| formula | space group | case | theory | result | experiment |
|---|---|---|---|---|---|
| InTi₇H₄ | P4/mmm | - | PBEsol | V/N 11.7 Å³/atom | - |
| HgLi₂Cl₄ | I-42m | - | DD-r2SCANH with spin-orbit coupling | smallest vertical gap relative to the band gap E_g, both from DD-r2SCANH 0.00 eV | - |
| Ti₄Pb₃SrO₁₂ | I4mm | temperature: 300, bands: hse06, carriers: holes, doping: 19 | AMSET (r2SCAN's bands fitted to HSE06's, with spin-orbit coupling) | μ_p at room temperature from AMSET 34 cm²/Vs; μ_h (AMSET, 300 K, second-best axis) 41 cm²/Vs; relative contribution of polar optical phonons to hole scattering in the pure crystal at room temperature 56 %; polar optical phonon scattering rate of holes in the pure crystal at room temperature 47.2 per ps; AMSET carrier mobility at a p-type doping level of 10¹⁹ cm⁻³ and T = 300 K 54 cm²/Vs; electrical conductivity σ computed with AMSET for 10¹⁹ cm⁻³ hole doping at room temperature 86 S/cm | - |
| GaInAs2 | P-4m2 | - | PBEsol | G_Hill 31.62 GPa; E_Hill 80.84 GPa; c11 107.5 GPa; c12 27.66 GPa; c13 46.42 GPa; c33 91.32 GPa | - |
| ordered Sc₀.₂₅Ga₀.₅Al₀.₂₅N | P3m1 | - | PBE | ε_s 11.4 | - |
| wurtzite InP | P63mc | -3% biaxial strain in the (11-20) plane | PBE+rVV10L | calculated smallest valence-to-conduction band gap at the same k-point 0.668 eV | InP (P63mc): band gap = 1.42 eV (nanostructure, 300 K, photoluminescence) |
| CsCl-type RuSi | Pm-3m | -1.5% uniaxial strain along [110] | PBE | calculated energy gap 0.00 eV | unstrained RuSi (P213): band gap = 0.26 eV (electrical transport) |
| ordered Sn₀.₅Ge₀.₅ | F-43m | +1.6% biaxial strain in the (001) plane | GFN1-xTB (tight binding) | strain-induced change in total energy 3.125 meV atom⁻¹; half-trace of the in-plane stress tensor (compression negative) 1.081 GPa | - |
| Na2Ti2Si2O9 | Pbcn | - | HSE06 | total magnetic moment per atom 0.00 μ_B/atom | - |
| ordered Ga₀.₂Al₀.₈Sb(100) surface | Imm2 | 8.7 Å film | PET-MAD-S 1.6 (machine-learned potential) | surface formation energy 0.65 J m⁻² | - |
| MnTaF7 | Imma | - | r2SCAN+U | D_calc 3.93 g/cm^3 | - |
| KBiS₂O₈ | P-3 | - | r2SCAN | electronic contribution to the dielectric constant 2.81; min. optical phonon freq. (Γ point) -72 cm⁻¹; ω_max(Γ) with LO–TO splitting 1279 cm⁻¹ | - |